Simulation summary

PET-OMat-S (machine-learned potential) run on orthorhombic Ni2FeMnP2 in Pmn2_1, No. 31, +2% biaxial strain parallel to (001) finished: E(ε) − E(0) = 7.080 meV/atom, mean in-plane stress (negative in compression) = 4.905 GPa
r2SCAN+rVV10 run on zinc-blende manganese telluride finished: magnetic moment = 0.00 μB per atom
r2SCAN+U run on MnTiF8 in C2/m finished: max. atomic moment = 2.37 μ_B, magnetization = 0.00 T, E(lowest non-FM order) − E(FM) = -1 meV per magnetic atom
r2SCAN+D4 run on NO2 in Im-3 finished: volumetric mass density = 1.44 g/cc, decomposition energy (negative if stable) = 34 meV/atom [expt.: NO2 (solid, Im-3): density = 1.979 g/cm³ (78 K)]
GFN1-xTB (tight binding) run on GeSi13 in R3m, -2% biaxial strain in the (0001) plane (remark: doubtful: the gap is so narrow that the bands may be inverted) finished: CBM effective mass = 0.33 m₀
PBEsol run on tetragonal WSiC2 in P-4m2, No. 115 finished: lowest q = 0 optical phonon frequency ν_opt (minus sign if imaginary) = 189.7 1/cm
HSE06 run on tetragonal cesium metaarsenite (CsAsO2) in I-4, No. 82 finished: calculated band-gap energy = 4.67 eV
r2SCAN run on cubic CoV in Pm-3m, No. 221 finished: V/N = 12.1 Å3/atom
r2SCAN+rVV10 run on LaPt3B in P4mm, (112) surface finished: surface energy σ = 1.68 J/m²
PBE run on orthorhombic TlK4I5 in C222_1, No. 20 finished: calculated E_g (direct) = 3.68 eV
PBE+D3(BJ) run on 2H-TaS2 in P63/mmc, sheet, 1 layer finished: cleavage energy = 0.52 J/m²
r2SCAN+U run on tetragonal MnBaO2 in I-42d, No. 122 finished: maximal altermagnetic spin-splitting energy = 0.06 eV, altermagnetic (AM) stabilisation energy ΔE = min(E_non-AM) − min(E_AM) = 11.0 meV per magnetic atom
HSE06 run on cubic Li6NBr3 in Fm-3m, No. 225 finished: calculated band-gap energy = 3.42 eV
HSE06 run on chalcopyrite copper indium telluride finished: calculated band-gap energy = 1.02 eV [expt.: band gap = 0.95 eV (chalcopyrite, 298 K)]
r2SCAN run on rhombohedral scandium oxide (Sc2O3) in R-3c, No. 167 finished: E_form = -3.82 eV atom⁻¹ [expt.: Sc2O3 (C-type (bcc), Ia-3): formation enthalpy = -1909 kJ/mol (298.15 K)]
r2SCAN+rVV10 run on trigonal ScAgTe2 in P3m1, No. 156 finished: volumetric mass density = 5.89 g/cc, decomposition energy (negative if stable) = 48 meV/atom, E_coh per atom = 3.98 eV atom⁻¹
rSCAN run on zinc-blende ZnSe in F-43m, +2% biaxial strain in the (111) plane (remark: without LO-TO splitting) finished: maximum zone-center phonon frequency (no LO-TO splitting) = 203 1/cm [expt.: unstrained ZnSe (zinc blende, F-43m): highest zone-centre phonon = 205 cm⁻¹ (powder, 300 K, Raman scattering)]
r2SCAN+U run on tetragonal MnBeSiO4 in I-4, No. 82 finished: max. atomic moment = 4.19 μ_B, magnetization = 0.00 T, E(lowest non-FM order) − E(FM) = -6.5 meV per magnetic atom
EAM (force field) run on Fe3Ag in Pm-3m finished: transverse wave speed c_T in a polycrystalline solid = 2.256 km/s, Θ_D (elastic) = 314.5 K
PBE run on LaAl2Ge2 in P-3m1 (remark: doubtful: it includes the strain energy of another functional's geometry) finished: E_form = -0.47 eV atom⁻¹
PBEsol run on tetragonal AlCuNi in I4mm, No. 107 (remark: without LO-TO splitting) finished: maximum zone-center phonon frequency (no LO-TO splitting) = 318 1/cm
r2SCAN run on rhombohedral BeCoFeV in R-3m, No. 166 finished: E_form = -0.18 eV atom⁻¹
r2SCAN run on rhombohedral Mo2ScB6 in R-3m, No. 166 finished: V/N = 9.0 Å3/atom
PBEsol run on icosahedral boron arsenide (B6As) finished: volumetric mass density = 3.608 g/cc, mean NN distance = 1.782 angstrom, a = 6.133 angstrom, unit cell dimension c = 11.85 angstrom, avg. NN distance at the As site (3 neighbors) = 1.998 angstrom [expt.: density = 3.583 g/cm³ (boron carbide type, rhombohedral, 300 K, X-ray), a = 6.135, c = 11.894 Å (rhombohedral, alpha-boron related, hexagonal setting, powder X-ray diffraction)]
PBEsol run on rhombohedral VHfN2 in R3m, No. 160 finished: lowest q = 0 optical phonon frequency ν_opt (minus sign if imaginary) = 125.5 1/cm
r2SCAN+D4 run on rhombohedral Li2ZrC3N6 in R-3c, No. 167 (remark: without LO-TO splitting) finished: maximum zone-center phonon frequency (no LO-TO splitting) = 2283 1/cm
r2SCANh run on tetragonal CuB2PS2 in I-4m2, No. 119 finished: magnetic moment = 0.00 μB per atom
r2SCAN+rVV10 run on monoclinic SnCd3Rb2As4 in Cm, No. 8 finished: localised surface plasmon Q factor (−ε_1/ε_2) for 633 nm light = 0.00, optical reflectance for 633 nm light = 30 %, daylight transmittance at a film thickness of 10 nm = 55 %, difference in reflectivity between polarization directions at a wavelength of 633 nm = 4 points
PBEsol run on trigonal ordered Mg0.5Zn0.5S0.5Se0.5 in P3m1, No. 156 finished: K_0 = 60 GPa
HSE06 run on orthorhombic ThBeN2 in Cmc2_1, No. 36 finished: calculated E_g (direct) = 2.29 eV
PET-OMAD-S (machine-learned potential) run on tetragonal ordered Ge0.25Si0.75 in P-4m2, No. 115, +2.4% biaxial strain parallel to (110) finished: V/N = 21.1 Å3/atom
HSE06 run on tetragonal zirconium nitride chloride (ZrNCl) in P4/nmm, No. 129 finished: calculated band-gap energy = 2.73 eV [expt.: ZrNCl (R-3m): band gap = 2.5 eV]